DFT results

| Formula | Space group | Case | Method | Remark | Result | lab value |
|---|---|---|---|---|---|---|
| BaInSi | Imma | - | DFT-r2SCAN | - | stiffness coefficient c44 30.2 GPa; stiffness coefficient c55 40.1 GPa; stiffness coefficient c66 40.7 GPa | - |
| tetragonal Ba2OTe | P4/nmm, #129 | - | DFT-HSE06 | - | calculated VBM–CBM gap 2.61 eV | optical gap = 2.93 eV (for light polarised perpendicular to c, at an unstated temperature, by optical absorption, on a thin flake of a single crystal) |
| orthorhombic Ag2CrF5 | Immm, #71 | - | r²SCAN+U | - | stiffness coefficient c44 9.5 GPa; stiffness coefficient c55 16.0 GPa; stiffness coefficient c66 21.9 GPa | - |
| GeSi15C16 | P-42m | - | DFT-HSE06 | - | calculated VBM–CBM gap 2.25 eV | - |
| monoclinic Sc5TeSe5 | C2/m, #12 | - | DFT-r2SCAN | - | Sc 3d orbital occupancy per atom 1.8; centroid of the occupied Sc 3d PDOS (E_F = 0) -3.41 eV; Te 5s orbital occupancy per atom 1.7; centroid of the occupied Te 5s PDOS (E_F = 0) -13.10 eV; Te 5p orbital occupancy per atom 4.6; centroid of the occupied Te 5p PDOS (E_F = 0) -4.74 eV | - |
| orthorhombic Ba2Pd2Si | Fdd2, #43 | - | DFT-r2SCAN | - | σ_abs/V for a small spherical nanoparticle in water at λ = 400–700 nm 21 μm²/μm³; σ_abs/V for a small spherical nanoparticle in water at λ = 700–1350 nm 4.5 μm²/μm³ | - |
| orthorhombic La8Ga2Al | Immm, #71 | - | DFT-r2SCAN | - | worst-axis ρ_0λ 23.7 ×10⁻¹⁶ Ω m² | - |
| tetragonal CaRuO4 | I4_1/amd, #141 | - | DFT-r2SCAN | - | V_zz(Ca) 1.35 ×10²¹ V/m²; EFG asymmetry (Ca) 0.00; size of the Ca NMR quadrupolar coupling C_Q 1.33 MHz; max. NQR freq. (Ca) 0.286 MHz; V_zz(Ru) -5.77 ×10²¹ V/m²; EFG asymmetry (Ru) 0.00 | - |
| cubic MnFeNiGa | F-43m, #216 | - | DFT-PBEsol | - | magnetization M 1.00 Bohr magnetons per atom | saturation moment per atom = 0.8625 μB (5 K, SQUID magnetometry) |
| hexagonal Ir2ZrSn | P6_3/mmc, #194 | - | DFT-r2SCAN | - | stiffness coefficient c11 309 GPa; stiffness coefficient c12 190 GPa; stiffness coefficient c13 142 GPa; stiffness coefficient c33 271 GPa; stiffness coefficient c44 63.0 GPa | - |
| rhombohedral Zn2Fe3RhO8 | R-3m, #166 | - | r²SCAN+U | - | electron density-of-states effective mass 5.4 m0; effective density of states at the conduction band edge at 300 K 3.2e+20 cm^-3; separation between the lowest conduction band and the next one of the same spin 0.00 eV; hole eff. mass 5.4 m0; m_dh* 14 m0; effective density of states for holes at T = 300 K 1.4e+21 cm^-3 | - |
| trigonal HfSSe | P3m1, #156 | - | HSE06+D3(BJ) | - | calculated VBM–CBM gap 0.35 eV | - |
| monoclinic Sn6Sb2AsTe3 | C2/m, #12 | - | r²SCAN+rVV10 | - | stiffness coefficient c44 29.1 GPa; stiffness coefficient c55 28.8 GPa; stiffness coefficient c66 22.5 GPa; stiffness coefficient c15 -13.0 GPa; stiffness coefficient c25 9.9 GPa; stiffness coefficient c35 -0.2 GPa | - |
| cubic BaZr3O4F6 | Fm-3m, #225 | - | DFT-r2SCAN | - | average on-site force constant of Ba 120 N/m; average on-site force constant of Zr 367 N/m; average on-site force constant of O 237 N/m; average on-site force constant of F 104 N/m | - |
| cubic Ag7Sb | Fm-3m, #225 | - | DFT-r2SCAN | - | imaginary part of the interband dielectric function at 0.5 eV 103; imaginary part of the interband dielectric function at 0.75 eV 84; imaginary part of the interband dielectric function at 1 eV 66; imaginary part of the interband dielectric function at 1.25 eV 37; imaginary part of the interband dielectric function at 1.5 eV 16; imaginary part of the interband dielectric function at 2 eV 9.3 | - |
| β-AgBiSe2 | - | antisite Bi on the Se sublattice (BiSe) | r²SCAN with HSE06 band edges | - | (0/-) charge transition level above the VBM 0.00 eV; (0/-) charge transition level below the CBM 0.72 eV | - |
| SmAlO3 perovskite | - | at 600 K | DFT-r2SCAN | - | frequency ω at which the normalized cumulative κ_L reaches 50% 74 cm⁻¹; frequency ω at which the normalized cumulative κ_L reaches 90% 501 cm⁻¹ | - |
| zinc-blende AlP | F-43m | (100) surface, ending in half a plane of Al over P | DFT-r2SCAN | - | unoccupied surface-state depth (E_c − E_ss) 0.44 eV; directionally averaged tensile surface stress -0.3 N/m | - |
| orthorhombic CuAlTeS | I2_12_12_1, #24 | - | r²SCAN+rVV10 | - | O2 mass uptake (step 1) 1.3 % | - |
| LaInHgTe3 | Cmcm | - | DFT-PBEsol | - | mean atomic volume 32.2 Å³ per atom | - |
| CrFe2CoP2 | Pmc21 | - | DFT-r2SCAN | - | d ln μ/d ln V of the magnetic moment μ 2.30; hydrostatic bulk modulus 148 GPa | - |
| monoclinic Ca4ZnO5 | C2/m, #12 | - | DFT-r2SCAN | - | incompressibility 124 GPa | - |
| Ag2SnCl6 | R-3 | - | rev-vdW-DF2 | doubtful | harmonic mean of the directional hole effective masses 2.019 m0 | - |
| La2NiCoO6 | R-3 | at 300 K | r²SCAN+U | - | phonon thermal conductivity along the a axis 3.0 W/mK; phonon thermal conductivity along b 3.0 W/mK; c-axis lattice thermal conductivity 3.4 W/mK | - |